Simulation summary

r2SCAN+rVV10 with HSE06 band edges run on Ga4Sb3As (I-42m, #121), arsenic-site vacancy (VAs) finished: zero-phonon transition energy for hole capture by the q = 0 defect = 0.53 eV, Franck–Condon shift for hole capture at charge 0 = 0.17 eV, mean phonon energy ħω for hole capture at q = 0 = 13 meV, lower-bound Huang-Rhys factor for capture of a hole by the defect with charge 0 = 13.2, classical barrier for nonradiative hole capture in charge state 0 = 0.19 eV, PL band maximum ħω_max for radiative capture of a VBM hole in charge state 0 = 0.36 eV
r2SCAN+SOC run on NaCa2SbO (P4/mmm) finished: depth of the split-off band below the valence-band maximum = 0.53 eV, valence-band spin splitting = 0.00 meV, valence-band linear Rashba/Dresselhaus spin-splitting coefficient = 0.00 eV Å, energy separation of the spin-split conduction bands = 0.00 meV, linear spin-splitting coefficient of the conduction band = 0.00 eV Å
r2SCAN+rVV10 run on Ba2HOAt (C2/m, #12), 600 K finished: median free path ℓ of the phonons that carry heat = 3.7 nm, median vg (heat carriers) = 1.4 km/s, τ_median of heat-conducting phonons = 3.5 ps
r2SCAN+rVV10 run on BaAtCl (Pnma, #62) finished: V/N = 35.8 Å^3/atom
r²SCAN run on Bi2Pd3Sb2 (C2/m, #12) finished: Pd 4d contribution to N(EF) in states per eV per Pd atom = 0.21, Bi 6s contribution to N(EF) in states per eV per Bi atom = 0.031, Bi 6p contribution to N(EF) in states per eV per Bi atom = 0.39, Sb 5s contribution to N(EF) in states per eV per Sb atom = 0.050, Sb 5p contribution to N(EF) in states per eV per Sb atom = 0.48
HSE06 run on SmNaSe2 (R-3m, #166), n-type conduction finished: S (900 K, doping 1e+18 cm⁻³) = -662 μV/K, S (900 K, doping 1e+19 cm⁻³) = -464 μV/K, S (900 K, doping 1e+20 cm⁻³) = -270 μV/K, S (900 K, doping 1e+21 cm⁻³) = -107 μV/K
HSE06 run on ceria (CeO2) (Fm-3m) finished: V/N = 13.1 Å^3/atom; vs experimental value: volume 13.19 Å³/atom (295 K, diffraction)
r²SCAN run on Ga5Au7La (Imm2, #44) finished: ρλ figure of merit along the worst transport axis = 31.4 ×10⁻¹⁶ Ω m²
r²SCAN run on V3TiO6 (R3, #146) finished: lowest optical-branch frequency at the BZ center (negative for an imaginary mode) = 204.2 cm^-1
r²SCAN run on TiZn2Ge (P4/mmm), (221) surface finished: surface formation energy = 1.23 J/m^2
PET-OMAD-S+D3(BJ) (machine-learned potential) run on AgBa2LiP2 (P-6m2, #187) finished: enthalpy of formation = -0.86 eV atom⁻¹
GW (G₀W₀@HSE06) run on GaAs5Se6Te3 (P3m1, #156), (0001) plane strained biaxially by +3% (remark: doubtful: the result may have an error that comes from the set-up or the analysis) finished: calculated smallest valence-to-conduction band gap at the same k-point = 0.646 eV
r²SCAN run on Bi2FeY6 (P-62m, #189) finished: maximum local moment m_max = 2.80 Bohr magnetons, magnetization = 0.02 T, absolute value of the spin polarization at EF = 2 %
r2SCAN+U run on V7P6O24 (P-1, #2) finished: mass density = 3.72 g/cc, ΔE vs. competing phases = 11 meV atom⁻¹
r2SCAN+rVV10 run on C5H3N2S2 (P2_1, #4) finished: shear modulus = 6.5 GPa, elastic modulus = 17.0 GPa, Poisson's ratio ν = 0.31, mass density = 1.86 g/cc, bulk modulus (K) = 14.1 GPa, universal elastic anisotropy (AU) = 8.8
GGA-PBEsol run on Be2Ge2P3As (C2, #5) finished: K0 = 86 GPa